First-principles data

magnesium orthovanadate (Cmce), biaxial ε∥ = +0.5%, (001) plane | r²SCAN | average volume per atom 11.1 Å^3/atom
Pb2SBr2 (Cmcm) | rev-vdW-DF2 | average volume per atom 31.3 Å^3/atom
Al4SnSe8 (R3m) | PET-MAD-S 1.6 (machine-learned potential) | average volume per atom 23.0 Å^3/atom
cupric selenide (P4/nmm), NSP calculation | r²SCAN+rVV10 | average volume per atom 18.9 Å^3/atom [observed: CuSe (P63/mmc): volume 19.31 Å³/atom (diffraction)]
NaHg2O2I (P6222) | r²SCAN | average volume per atom 21.8 Å^3/atom [observed: volume 21.50 Å³/atom (diffraction)]
MgYNS (P4/mmm) | LAK | average volume per atom 16.7 Å^3/atom
HfGeTe4 (Cmc21) | r²SCAN+rVV10 | average volume per atom 29.7 Å^3/atom [observed: volume 29.03 Å³/atom (290 K, diffraction)]
C7H6CuN5 (P21) | r²SCAN+rVV10 | average volume per atom 10.1 Å^3/atom [observed: volume 10.65 Å³/atom (298 K, diffraction)]
olivine-type MgCoSiO4 | r²SCAN+U | average volume per atom 10.5 Å^3/atom
2H-molybdenum sulfoselenide | r²SCAN+rVV10 | average volume per atom 19.3 Å^3/atom
LuZn3Hf3F21 (C2/c) | r²SCAN | average volume per atom 16.4 Å^3/atom
BaAg2SiSe3S (P1) | r²SCAN+rVV10 | average volume per atom 25.0 Å^3/atom
Pr2Co2Al (Immm) | PBEsol | average volume per atom 19.4 Å^3/atom [observed: volume 20.26 Å³/atom (diffraction)]
La2Hf2O5Se2 (I4/mmm), +0.75% biaxial strain in the (001) plane | r²SCAN | average volume per atom 18.6 Å^3/atom
Hf2HgI2Br2 (C2/m) | PBEsol | average volume per atom 30.7 Å^3/atom
B2PN (R3m) | AM05 | average volume per atom 8.8 Å^3/atom
Mg5PdAl (P4/mmm) | revTPSS | average volume per atom 20.4 Å^3/atom
ordered CsI0.375Br0.625 (R-3m) | r²SCAN+rVV10 | average volume per atom 50.5 Å^3/atom
KClF2 (P63/mmc) | GAM | average volume per atom 23.4 Å^3/atom
InGa2B2N5 (R3m), P = 1.5 GPa | HSE06 | average volume per atom 9.8 Å^3/atom
ZnSiO3 (Cmme) | HSE06 | average volume per atom 14.0 Å^3/atom [observed: ZnSiO3 (C2/c): volume 11.05 Å³/atom (diffraction)]
BaLaZr2O6 (P4/mmm) | MACE-MPA-0 (machine-learned potential) | average volume per atom 14.9 Å^3/atom
caesium antimony bromide (P-3m1) | MS2 | average volume per atom 38.7 Å^3/atom [observed: volume 37.80 Å³/atom (diffraction)]
Cs2InTiI6 (C2/m) | r²SCAN+U+rVV10 | average volume per atom 43.7 Å^3/atom